## c-BN, H interstitial defect, in the growth limit that most favours this defect
r2SCAN with HSE06 band edges results
ΔE_f(q = +1) with the Fermi energy at the VBM: 2.02 eV
ΔE_f(q = 0) with the Fermi energy at the VBM: 6.18 eV
ΔE_f(q = -1) with the Fermi energy at the VBM: 10.08 eV

## wurtz-kesterite Li₂ZnSnS₄
r2SCAN results
ρ_calc: 3.16 g/cm³
energy above the lowest-energy combination of other phases: -23 meV/atom
cohesive energy of the solid: 3.50 eV atom⁻¹
observed: Li2ZnSnS4 (phase not stated): density 3.173 g/cm³ (calculated from X-ray cell)

## cubic Y2O3 in Ia-3, K on Y's site, site 8a at 0 0 0, in the growth that favours it most
r2SCAN with HSE06 band edges results
remark: further charges may be stable
ΔE_f(q = -1) with the Fermi energy at the VBM: 5.08 eV
ΔE_f(q = -2) with the Fermi energy at the VBM: 6.58 eV

## Be₂Te₇Cl₆ in Pnnm, S-on-Cl substitution, 8h site at (0.14, 0.15, 0.15), in equilibrium with the host's decomposition products
r2SCAN+rVV10 with HSE06 band edges results
ΔE_f(q = +1) with the Fermi energy at the VBM: 0.57 eV
ΔE_f(q = 0) with the Fermi energy at the VBM: 0.99 eV
ΔE_f(q = -1) with the Fermi energy at the VBM: 1.56 eV

## 3C-SiC in F-43m, Co on C's site
r2SCAN with HSE06 band edges results
remark: further charges may be stable
number of unpaired electrons (q = +2): 1
number of unpaired electrons (q = +1): 0.00
number of unpaired electrons (q = 0): 1

## Ni₂In₂O₇ in Fd3̄m
B3LYP results
heat of formation: -1.20 eV atom⁻¹

## C₁₄H₁₂Br₂CoO₆ in C2/c
r2SCAN+rVV10 shifted to the HSE06 gap results
n(589 nm) at 33° from c: 1.75
refractive index n_b at 589 nm: 1.78
refractive index at 589 nm in a direction 19° from the a axis: 2.12

## Ni₅Pt₂Ga₂ in C2/m
r2SCAN results
mean Bader basin volume V_Bader of Ni: 10.8 Å³
mean Bader basin volume V_Bader of Pt: 17.4 Å³
mean Bader basin volume V_Bader of Ga: 10.9 Å³

## PdAs₂ in C2/c
r2SCAN results
V/N: 19.9 Å^3/atom
observed: PdAs2 (Pa-3): volume 17.87 Å³/atom (diffraction)

## Ce₂NiGa₁₀ in I4/mmm
r2SCAN results
Ce 5d contribution to N(E_F) in states per eV per Ce atom: 0.20
Ce 4f contribution to N(E_F) in states per eV per Ce atom: 0.35
Ni 3d contribution to N(E_F) in states per eV per Ni atom: 0.23
Ga 4s contribution to N(E_F) in states per eV per Ga atom: 0.042
Ga 4p contribution to N(E_F) in states per eV per Ga atom: 0.12

## trigonal Ge₂Sb₂Te₅, hole-type charge carriers
r2SCAN with spin–orbit coupling results
remark: The undoped crystal's own electrons and holes change the coefficient by 10 μV/K or more up to 10¹⁸ per cm³ at 300 K, up to 10¹⁹ at 600 K and up to 10²⁰ at 900 K, and the second set's often at heavier doping and lower temperature too. Those values hang on the gap, and on giving electrons and holes the same relaxation time. r2SCAN usually makes a gap too narrow. HSE06 gives these bands a gap of 0.25 eV
S at carrier concentration 1e+18 cm⁻³ and T = 300 K: 184 μV K⁻¹
S at carrier concentration 1e+19 cm⁻³ and T = 300 K: 138 μV K⁻¹
S at carrier concentration 1e+20 cm⁻³ and T = 300 K: 112 μV K⁻¹

## LaYSn in I4/mmm
r2SCAN results
La 5d contribution to N(E_F) in states per eV per La atom: 0.56
La 4f contribution to N(E_F) in states per eV per La atom: 0.052
Y 4d contribution to N(E_F) in states per eV per Y atom: 0.78
Sn 5s contribution to N(E_F) in states per eV per Sn atom: 0.005
Sn 5p contribution to N(E_F) in states per eV per Sn atom: 0.12

## Sr₂Rh₃As₂ in C2/m
r2SCAN results
reflectance at a wavelength of 450 nm: 43 %
reflectance at a wavelength of 550 nm: 45 %
reflectance at a wavelength of 633 nm: 48 %
reflectance at a wavelength of 650 nm: 49 %

## Ni₃O(OH)₄ in P3̄m1
r2SCAN+U+rVV10 results
modulus of rigidity (G): 47 GPa
E-modulus: 118 GPa

## SrAl₂Ge₂(001) slab in I4/mmm
r2SCAN results
surface energy per unit area: 0.51 J m⁻²

## LaRh₄Ga₆ in P6̄m2
r2SCAN results
heat of formation: -0.69 eV atom⁻¹